Within r²SCAN with the coupling to phonons, ZrN [R-3m, no. 166] (spin-orbit: if heavy) is found to have a Sommerfeld coefficient γ in r2SCAN, with any correction for spin-orbit coupling of 2.59 mJ/(mol K²). Experiment gives ZrN (B1, Fm-3m) a Sommerfeld coefficient of 2.66 mJ/(mol K²) (low-temperature specific heat).

CaF2-type CoSi2 (spin-orbit: if heavy) was studied in r²SCAN with the coupling to phonons, where its Sommerfeld coefficient γ in r2SCAN, with any correction for spin-orbit coupling equals 3.15 mJ/(mol K²). In the lab, it shows a Sommerfeld coefficient of 3.69 mJ/(mol K²) (low-temperature specific heat).

Within r²SCAN with the coupling to phonons, LaSi2 [P6/mmm, no. 191] (spin-orbit: if heavy) is found to have a Sommerfeld coefficient γ in r2SCAN, with any correction for spin-orbit coupling of 10.48 mJ/(mol K²). As measured, LaSi2 (ThSi2 type, I41/amd) has a Sommerfeld coefficient of 6 mJ/(mol K²) (polycrystal).

Within r²SCAN with the coupling to phonons, α-Ti3SiC2 is found to have a Sommerfeld coefficient γ in r2SCAN, with any correction for spin-orbit coupling of 7.24 mJ/(mol K²). Experiment gives it a Sommerfeld coefficient of 5.208 mJ/(mol K²) (from 2 to 10 K, by low-temperature calorimetry).